## orthorhombic Pt$_5$Sc (Cmmm, no. 65)
r²SCAN results
distance to the convex hull: 6 meV/atom
E$_{coh}$ per atom: 6.16 eV atom⁻¹
density of states at the Fermi level: 0.95 per eV per atom
unrenormalized Sommerfeld coefficient γ$_0$: 13.38 mJ/(mol K²)
calculated density: 18.06 g/cc
SOC-corrected formation energy: -0.723 eV atom⁻¹

## hexagonal Fe$_3$Th$_7$ (P6$_3$mc, no. 186)
r²SCAN results
distance to the convex hull: 73 meV/atom
E$_{coh}$ per atom: 5.48 eV atom⁻¹
density of states at the Fermi level: 1.03 per eV per atom
unrenormalized Sommerfeld coefficient γ$_0$: 24.2 mJ/(mol K²)
calculated density: 11.77 g/cc
SOC-corrected formation energy: 0.061 eV atom⁻¹
measured: Sommerfeld coefficient = 52.7 mJ/(mol K²) (by heat capacity, on a polycrystal)

## Ca3Y2Sb4 (P41212)
PET-MAD, harmonic, on a structure that the potential relaxed and DFT didn't results
first phononic band gap edge ratio from a machine-learned interatomic potential (upper/lower, 1 when there is no gap): 1.05
MLIP zero-point energy E$_{ZPE}$: 22.9 meV/atom
S$_{vib}$ (298 K, MLIP): 366.3 J/(mol K)

## tetragonal Mg$_5$Si$_3$ (I4/mcm, no. 140)
r²SCAN results
distance to the convex hull: 132 meV/atom
E$_{coh}$ per atom: 2.88 eV atom⁻¹
density of states at the Fermi level: 0.30 per eV per atom
unrenormalized Sommerfeld coefficient γ$_0$: 5.68 mJ/(mol K²)
calculated density: 2.21 g/cc

## orthorhombic NiPdCo$_6$ (Pmm2, no. 25)
PBEsol+DMFT results
γ$_{el}$: 145.68 mJ/(mol K²)

## SnTe3 (P4/mmm)
r2SCAN+rVV10 results
distance to the convex hull: 60 meV/atom
E$_{coh}$ per atom: 2.83 eV atom⁻¹
density of states at the Fermi level: 0.44 per eV per atom
unrenormalized Sommerfeld coefficient γ$_0$: 4.16 mJ/(mol K²)
calculated density: 6.55 g/cc
SOC-corrected formation energy: -0.079 eV atom⁻¹

## orthorhombic Rh$_2$Ir (Immm, no. 71)
PBEsol+DMFT results
γ$_{el}$: 8.691 mJ/(mol K²)

## a-C$_{57}$H$_{43}$ (density 1.752 g/cm³)
r2SCAN+rVV10 results
remark: a learned potential made the glass
vibrational entropy at room temperature: 0.684 k_B per atom
zero-point energy: 228 meV/atom

## cubic Th$_3$SbAs$_3$ (P2$_1$3, no. 198)
r2SCAN+rVV10, quasi-harmonic to first order, at constant pressure, with the electrons' part, if any results
r2SCAN-calculated heat capacity Cp at room temperature: 171.5 J/(mol K)

## trigonal TiZnTeO$_6$ (P-31c, no. 163)
r²SCAN results
C$_V$,m at 50 K: 24.3 J/(mol K)
C$_V$,m at 100 K: 62.1 J/(mol K)
C$_V$,m at 200 K: 126.0 J/(mol K)
C$_V$,m at 298 K: 164.7 J/(mol K)
C$_V$,m at 600 K: 205.2 J/(mol K)
C$_V$,m at 1000 K: 216.9 J/(mol K)

## β-bismuth(III) arsenate (BiAsO4)
r2SCAN, harmonic results
edge wavenumber ratio ν$_{high}$/ν$_{low}$ for the first gap in the r2SCAN lattice vibration spectrum (1 in the absence of a gap): 1.43
vibrational zero-point energy at the r²SCAN level: 66.7 meV/atom
S$_{vib}$(298 K, r2SCAN): 133.2 J/(mol K)
measured: BiAsO4 (phase not stated): standard entropy = 168.07 J/(mol K) (298.15 K)

## cubic InZrAg$_2$ (Fm-3m, no. 225)
r²SCAN results
distance to the convex hull: 60 meV/atom
E$_{coh}$ per atom: 3.61 eV atom⁻¹
density of states at the Fermi level: 0.36 per eV per atom
unrenormalized Sommerfeld coefficient γ$_0$: 3.40 mJ/(mol K²)
calculated density: 9.08 g/cc